Simulation summary

formula & space group & case & experiment & method & result \\
\hline
InS4Sc2 & Fd-3m & - & - & DFT-r2SCAN & heat capacity at constant volume (50 K) 37.1 J/(mol K); heat capacity at constant volume (100 K) 93.1 J/(mol K); heat capacity at constant volume (200 K) 144.2 J/(mol K); heat capacity at constant volume (298 K) 159.6 J/(mol K); heat capacity at constant volume (600 K) 170.8 J/(mol K); heat capacity at constant volume (1000 K) 172.9 J/(mol K) \\
Co3Ni2O8 & C2/m & - & - & DFT-r2SCAN & convex hull distance ΔE_hull 27 meV per atom; E_coh 4.71 eV/atom; density of states at the Fermi level 0.19 per eV per atom; bare electronic specific heat coefficient γ 5.9 mJ/(mol K²); density 5.85 g/cm^3 \\
Sr4PtAu & P4/mmm & - & - & DFT-r2SCAN & convex hull distance ΔE_hull 39 meV per atom; E_coh 3.33 eV/atom; density of states at the Fermi level 0.62 per eV per atom; bare electronic specific heat coefficient γ 8.82 mJ/(mol K²); density 5.87 g/cm^3; spin-orbit-corrected formation energy per atom -0.610 eV/atom \\
AlCo2W & P4/mmm & - & - & PET-OMAD-S (machine-learned potential) & softest optical mode frequency at q = 0 (negative if unstable) 145.7 cm⁻¹; coefficient of linear expansion at room temperature averaged over the three principal axes 8.307 10⁻⁶/K; mean Gruneisen parameter ⟨γ⟩ (300 K) 1.812; heat capacity at room temperature under constant pressure 90.44 J/(mol K); entropy at 298.15 K 103.68 J/(mol K) \\
palladinite (OPd) & - & - & linear thermal expansion coefficient = 7.7 10⁻⁶/K (tetragonal, along c, 293 to 1023 K), heat capacity = 31.4 J/(mol K) (298 K), standard entropy = 39.3 J/(mol K) (298 K) & DFT-r2SCAN & coefficient of linear expansion at room temperature averaged over the three principal axes 5.099 10⁻⁶/K; mean Gruneisen parameter ⟨γ⟩ (300 K) 1.045; heat capacity at room temperature under constant pressure 38.48 J/(mol K); entropy at 298.15 K 40.60 J/(mol K) \\
Ta3Te & Pm-3n & - & - & DFT-PBEsol & softest optical mode frequency at q = 0 (negative if unstable) 89.03 cm⁻¹; coefficient of linear expansion at room temperature averaged over the three principal axes 8.101 10⁻⁶/K; mean Gruneisen parameter ⟨γ⟩ (300 K) 2.116; heat capacity at room temperature under constant pressure 99.08 J/(mol K); entropy at 298.15 K 152.76 J/(mol K) \\
Ga3InSe4 & P63mc & - & - & r2SCAN+rVV10 & vibrational entropy at 50 K 44.8 J/(mol K); vibrational entropy at 100 K 114.4 J/(mol K); vibrational entropy at 200 K 224.0 J/(mol K); vibrational entropy at 298 K 296.8 J/(mol K); vibrational entropy at 600 K 432.8 J/(mol K); vibrational entropy at 1000 K 533.6 J/(mol K) \\
Co2GaHf & P4/mmm & - & - & PBEsol+DMFT & Sommerfeld coefficient γ 10.624 mJ/(mol K²) \\
NiPtY & Imma & - & - & DFT-r2SCAN & convex hull distance ΔE_hull 54 meV per atom; E_coh 5.68 eV/atom; density of states at the Fermi level 0.45 per eV per atom; bare electronic specific heat coefficient γ 3.15 mJ/(mol K²); density 11.25 g/cm^3; spin-orbit-corrected formation energy per atom -0.853 eV/atom \\
EuF6Pu & R-3m & - & - & r2SCAN+U & convex hull distance ΔE_hull 121 meV per atom; density of states at the Fermi level 1.02 per eV per atom; bare electronic specific heat coefficient γ 19.20 mJ/(mol K²); density 4.53 g/cm^3 \\
AsCrRu & Pnma & - & - & DFT-r2SCAN & convex hull distance ΔE_hull 0.0 meV per atom; E_coh 4.52 eV/atom; density of states at the Fermi level 0.03 per eV per atom; bare electronic specific heat coefficient γ 0.24 mJ/(mol K²); density 8.50 g/cm^3 \\
Bi2O2Se & I4/mmm & at 10 GPa & Bi2O2Se (I4/mmm): standard entropy = 180 J/(mol K) (at 298 K, from decomposition pressures) & PET-OMAD-S (machine-learned potential) & entropy at 298.15 K 152.05 J/(mol K) \\